| crystal | space group | case | theory | volume [Å³/atom] | experimental value |
|---|---|---|---|---|---|
| Ca$_2$AlAsO$_6$ | P2$_1$/c | - | DFT-r2SCAN | 10.1 | - |
| intermetallic W$_2$CoIr | Pmma | superlattice, 1/1 stacking | DFT-r2SCAN | 14.0 | - |
| Pd8Tl | I4/mmm | - | MACE-MPA-0 (machine-learned potential) | 16.2 | - |
| niobium molybdenum oxide Nb$_2$MoO$_6$ | C2/m | - | r2SCAN+U | 10.9 | - |
| C$_9$H$_{14}$N$_4$NiS$_4$ | P$\bar{1}$ | - | r2SCAN+rVV10 | 10.4 | - |
| ZnSnO3 | Amm2 | - | DFT-HSE06 | 16.7 | - |
| intermetallic SrPt$_3$Al$_2$ | P6/mmm | - | DFT-r2SCAN | 18.2 | volume = 18.02 Å³/atom (293 K, diffraction) |
| intermetallic La$_2$Pd$_5$Al$_3$ | Ibam | - | DFT-r2SCAN | 19.5 | - |
| gallium aluminum antimonide GaAl$_4$Sb$_5$ | Imm2 | - | DFT-r2SCAN | 29.3 | - |
| intermetallic CoZnSn | P2$_1$/m | - | DFT-r2SCAN | 16.6 | - |
| intermetallic TiNbVW | F$\bar{4}$3m | biaxially strained by -1.5% in the (001) plane | DFT-HSE06 | 15.6 | - |
| barium gold bismuth antimonide BaAu$_2$BiSb | P2$_1$/m | - | r2SCAN+rVV10 | 27.2 | - |